Calculated properties

At the PET-OMat-S (machine-learned potential) level, LiRb2TeH (P4/mmm) shows a shear modulus (Hill average) of 8.51 GPa, a Young's modulus (Hill average) of 21.73 GPa, an elastic constant C11 of 35.11 GPa, an elastic constant C12 of -2.36 GPa, an elastic constant C13 of 14.49 GPa and an elastic constant C33 of 22.95 GPa.

At the PET-OMAD-S (machine-learned potential) level, Pt8MoTa (Cmmm) shows a shear modulus (Hill average) of 87.86 GPa, a Young's modulus (Hill average) of 237.3 GPa, a Poisson's ratio (Hill average) of 0.350, a longitudinal speed of sound in a polycrystal of 4.357 km/s, a transverse speed of sound in a polycrystal of 2.091 km/s and an elastic Debye temperature of 282.7 K.

At the GGA-PBEsol level, hafnon (hafnium silicate) shows a shear modulus (Hill average) of 111.0 GPa, a Young's modulus (Hill average) of 287.7 GPa, an elastic constant C11 of 441.2 GPa, an elastic constant C12 of 73.37 GPa, an elastic constant C13 of 152.9 GPa and an elastic constant C33 of 491.8 GPa. As measured, HfSiO4 (I41/amd) has a Young's modulus of 297 GPa (powder, nanoindentation).

According to PET-MAD-S 1.6 (machine-learned potential), ordered W2Al0.75Ga0.25 (Immm) has a shear modulus (Hill average) of 107.0 GPa, a Young's modulus (Hill average) of 273.0 GPa, a highest zone-centre vibration of the computed cell of 329.8 cm⁻¹, an energy of mixing from W2Al and W2Ga in the I4/mmm structure of -1.574 meV/atom, a Poisson's ratio (Hill average) of 0.276 and a longitudinal speed of sound in a polycrystal of 4.887 km/s.

At the PET-OMat-S (machine-learned potential) level, YBaSi4 (P6/mmm) shows a shear modulus (Hill average) of 21.09 GPa, a Young's modulus (Hill average) of 56.83 GPa, an elastic constant C11 of 86.80 GPa, an elastic constant C12 of 71.65 GPa, an elastic constant C13 of 36.35 GPa and an elastic constant C33 of 98.39 GPa.

According to PET-MAD-S 1.6 (machine-learned potential), Ag2MgZrSeS3 (Pm) has a shear modulus (Hill average) of 17.04 GPa, a Young's modulus (Hill average) of 46.70 GPa, a Poisson's ratio (Hill average) of 0.371, a longitudinal speed of sound in a polycrystal of 4.120 km/s, a transverse speed of sound in a polycrystal of 1.868 km/s and an elastic Debye temperature of 225.4 K.